AuAg in P-6m2 was studied in r2SCAN, where its lowest ω_opt(Γ) (< 0 if imaginary) equals 57.79 cm-1, its directionally averaged linear coefficient of thermal expansion (CTE) at 300 K equals 18.63 ppm/K, its basal-plane linear expansion coefficient α⊥ at 300 K equals 19.99 ppm/K, its linear thermal expansivity along c at 300 K equals 15.91 ppm/K, its Grüneisen constant γ at 300 K equals 3.025 and its Cp (300 K) equals 51.80 J/(mol K). In the lab, Au0.5Ag0.5 (alloy, Fm-3m) shows a linear thermal expansion coefficient of 16.4 10⁻⁶/K (273 to 373 K, weighing in water at several temperatures).
Within PBEsol, Y2Sc2InN5 in Immm is found to have a lowest ω_opt(Γ) (< 0 if imaginary) of 84.93 cm-1, a directionally averaged linear coefficient of thermal expansion (CTE) at 300 K of 9.757 ppm/K, a Grüneisen constant γ at 300 K of 2.029, a Cp (300 K) of 207.3 J/(mol K) and an entropy at 298.15 K of 207.5 J/(mol K).
Within r2SCAN, dhcp Pd is found to have a lowest ω_opt(Γ) (< 0 if imaginary) of 49.35 cm-1, a directionally averaged linear coefficient of thermal expansion (CTE) at 300 K of 11.81 ppm/K, a Grüneisen constant γ at 300 K of 2.358, a Cp (300 K) of 25.89 J/(mol K) and an entropy at 298.15 K of 38.08 J/(mol K). When Pd (Fm-3m) is measured, the linear thermal expansion coefficient is 11.8 10⁻⁶/K (296 K, annealed), the Grüneisen parameter is 2.26 and the standard entropy is 37.6 J/(mol K) (298.15 K, evaluated compilation). When Pd (fcc, Fm-3m) is measured, the heat capacity is 26 J/(mol K) (298 K).
SnHgS2 in R3m was studied in PET-OMAD-S (machine-learned potential), where its lowest ω_opt(Γ) (< 0 if imaginary) equals 22.35 cm-1, its directionally averaged linear coefficient of thermal expansion (CTE) at 300 K equals 7.759 ppm/K, its basal-plane linear expansion coefficient α⊥ at 300 K equals 11.28 ppm/K, its linear thermal expansivity along c at 300 K equals 0.712 ppm/K, its Grüneisen constant γ at 300 K equals 0.590 and its Cp (300 K) equals 95.84 J/(mol K).
Within r2SCAN, TiRhSi in Pnma is found to have a lowest ω_opt(Γ) (< 0 if imaginary) of 115.7 cm-1, a directionally averaged linear coefficient of thermal expansion (CTE) at 300 K of 7.715 ppm/K, a Grüneisen constant γ at 300 K of 1.785, a Cp (300 K) of 68.58 J/(mol K) and an entropy at 298.15 K of 77.55 J/(mol K).
Within PET-OMAD-S (machine-learned potential), Sc2Se3 in Immm is found to have a lowest ω_opt(Γ) (< 0 if imaginary) of 68.61 cm-1, a directionally averaged linear coefficient of thermal expansion (CTE) at 300 K of 11.16 ppm/K, a Grüneisen constant γ at 300 K of 0.967, a Cp (300 K) of 119.20 J/(mol K) and an entropy at 298.15 K of 177.10 J/(mol K).
Within r2SCAN, HfMoB4 in P6/mmm is found to have a lowest ω_opt(Γ) (< 0 if imaginary) of 145.6 cm-1, a directionally averaged linear coefficient of thermal expansion (CTE) at 300 K of 7.201 ppm/K, a basal-plane linear expansion coefficient α⊥ at 300 K of 3.917 ppm/K, a linear thermal expansivity along c at 300 K of 13.77 ppm/K, a Grüneisen constant γ at 300 K of 2.063 and a Cp (300 K) of 101.70 J/(mol K).
CrB3 in R-3m was studied in r2SCAN, where its lowest ω_opt(Γ) (< 0 if imaginary) equals 291.9 cm-1, its directionally averaged linear coefficient of thermal expansion (CTE) at 300 K equals 3.828 ppm/K, its Grüneisen constant γ at 300 K equals 0.979, its Cp (300 K) equals 57.88 J/(mol K) and its entropy at 298.15 K equals 38.160 J/(mol K).
Within PBEsol, GaB4P4Sb in Imm2 is found to have a lowest ω_opt(Γ) (< 0 if imaginary) of 98.27 cm-1, a directionally averaged linear coefficient of thermal expansion (CTE) at 300 K of 3.014 ppm/K, a Grüneisen constant γ at 300 K of 0.581, a Cp (300 K) of 175.6 J/(mol K) and an entropy at 298.15 K of 165.7 J/(mol K).
B20 CoSi was studied in r2SCAN, where its lowest ω_opt(Γ) (< 0 if imaginary) equals 207.9 cm-1, its directionally averaged linear coefficient of thermal expansion (CTE) at 300 K equals 8.222 ppm/K, its Grüneisen constant γ at 300 K equals 1.848, its Cp (300 K) equals 42.50 J/(mol K) and its entropy at 298.15 K equals 39.54 J/(mol K). Measurements on it find a linear thermal expansion coefficient of 11.1 10⁻⁶/K (293 to 1073 K), a heat capacity of 43.6 J/(mol K) (298 K) and a standard entropy of 10.2 cal/(mol K) (298 K).
TaV2 Laves phase in Fd-3m was studied in r2SCAN, where its lowest ω_opt(Γ) (< 0 if imaginary) equals 147.3 cm-1, its directionally averaged linear coefficient of thermal expansion (CTE) at 300 K equals 6.737 ppm/K, its Grüneisen constant γ at 300 K equals 1.587, its Cp (300 K) equals 72.18 J/(mol K) and its entropy at 298.15 K equals 91.44 J/(mol K).
Within PBEsol, SrAuP in P-6m2 is found to have a lowest ω_opt(Γ) (< 0 if imaginary) of 95.97 cm-1, a directionally averaged linear coefficient of thermal expansion (CTE) at 300 K of 13.50 ppm/K, a basal-plane linear expansion coefficient α⊥ at 300 K of 11.17 ppm/K, a linear thermal expansivity along c at 300 K of 18.15 ppm/K, a Grüneisen constant γ at 300 K of 1.621 and a Cp (300 K) of 73.05 J/(mol K).
ordered RuGa0.5Al0.5 in P4/mmm was studied in PBEsol, where its lowest ω_opt(Γ) (< 0 if imaginary) equals 146.9 cm-1, its directionally averaged linear coefficient of thermal expansion (CTE) at 300 K equals 8.761 ppm/K, its Grüneisen constant γ at 300 K equals 2.031, its Cp (300 K) equals 47.44 J/(mol K) and its entropy at 298.15 K equals 57.36 J/(mol K).
InAl2P2N in Imm2 was studied in r2SCAN, where its lowest ω_opt(Γ) (< 0 if imaginary) equals 125.9 cm-1, its directionally averaged linear coefficient of thermal expansion (CTE) at 300 K equals 4.188 ppm/K, its Grüneisen constant γ at 300 K equals 0.723, its Cp (300 K) equals 119.46 J/(mol K) and its entropy at 298.15 K equals 124.56 J/(mol K).
fluorite-type PtSn2 in Fm-3m was studied in r2SCAN, where its lowest ω_opt(Γ) (< 0 if imaginary) equals 128.9 cm-1, its directionally averaged linear coefficient of thermal expansion (CTE) at 300 K equals 11.91 ppm/K, its Grüneisen constant γ at 300 K equals 2.101, its Cp (300 K) equals 75.21 J/(mol K) and its entropy at 298.15 K equals 129.15 J/(mol K).
Within r2SCAN, Ba2ZrPdO6 in Fm-3m is found to have a lowest ω_opt(Γ) (< 0 if imaginary) of 120.5 cm-1, a directionally averaged linear coefficient of thermal expansion (CTE) at 300 K of 7.914 ppm/K, a Grüneisen constant γ at 300 K of 1.603, a Cp (300 K) of 205.0 J/(mol K) and an entropy at 298.15 K of 223.6 J/(mol K).
ordered Ge0.25Si0.75O2 in P2/m was studied in PBEsol, where its lowest ω_opt(Γ) (< 0 if imaginary) equals 197.4 cm-1, its directionally averaged linear coefficient of thermal expansion (CTE) at 300 K equals 4.518 ppm/K, its Grüneisen constant γ at 300 K equals 1.220, its Cp (300 K) equals 45.12 J/(mol K) and its entropy at 298.15 K equals 30.30 J/(mol K).
Within r2SCAN, PdCuSc2 in Fm-3m is found to have a lowest ω_opt(Γ) (< 0 if imaginary) of 77.60 cm-1, a directionally averaged linear coefficient of thermal expansion (CTE) at 300 K of 13.66 ppm/K, a Grüneisen constant γ at 300 K of 1.901, a Cp (300 K) of 99.52 J/(mol K) and an entropy at 298.15 K of 154.76 J/(mol K).
Within PET-OMAD-S (machine-learned potential), PtCo3Si4 in R3 is found to have a lowest ω_opt(Γ) (< 0 if imaginary) of 116.2 cm-1, a directionally averaged linear coefficient of thermal expansion (CTE) at 300 K of 9.992 ppm/K, a Grüneisen constant γ at 300 K of 2.107, a Cp (300 K) of 178.16 J/(mol K) and an entropy at 298.15 K of 194.40 J/(mol K).
Within PET-OMAD-S (machine-learned potential), ThCr2Si2-type BaRu2As2 is found to have a lowest ω_opt(Γ) (< 0 if imaginary) of 82.07 cm-1, a directionally averaged linear coefficient of thermal expansion (CTE) at 300 K of 10.86 ppm/K, a Grüneisen constant γ at 300 K of 1.248, a Cp (300 K) of 118.45 J/(mol K) and an entropy at 298.15 K of 175.95 J/(mol K). In experiments on it, the heat capacity is 120 J/(mol K) (polycrystal, 295 K, PPMS calorimetry).
Within r2SCAN, MgNi2Al in P4/mmm is found to have a lowest ω_opt(Γ) (< 0 if imaginary) of 113.4 cm-1, a directionally averaged linear coefficient of thermal expansion (CTE) at 300 K of 13.02 ppm/K, a Grüneisen constant γ at 300 K of 1.753, a Cp (300 K) of 92.48 J/(mol K) and an entropy at 298.15 K of 104.52 J/(mol K).
V3Ru in Pm-3n was studied in PET-OMAD-S (machine-learned potential), where its lowest ω_opt(Γ) (< 0 if imaginary) equals 169.2 cm-1, its directionally averaged linear coefficient of thermal expansion (CTE) at 300 K equals 6.064 ppm/K, its Grüneisen constant γ at 300 K equals 1.409, its Cp (300 K) equals 91.72 J/(mol K) and its entropy at 298.15 K equals 104.40 J/(mol K).
AlPSSe3 in P1 was studied in PBEsol, where its lowest ω_opt(Γ) (< 0 if imaginary) equals 57.11 cm-1, its orientationally averaged electronic relative permittivity εr,∞ equals 6.813, its directionally averaged linear coefficient of thermal expansion (CTE) at 300 K equals 13.27 ppm/K, its Grüneisen constant γ at 300 K equals 0.562, its Cp (300 K) equals 133.62 J/(mol K) and its entropy at 298.15 K equals 193.32 J/(mol K).
Within PBEsol, Ti2VCN2 in I4/mmm is found to have a lowest ω_opt(Γ) (< 0 if imaginary) of 227.2 cm-1, a directionally averaged linear coefficient of thermal expansion (CTE) at 300 K of 6.884 ppm/K, a Grüneisen constant γ at 300 K of 1.887, a Cp (300 K) of 110.04 J/(mol K) and an entropy at 298.15 K of 90.96 J/(mol K).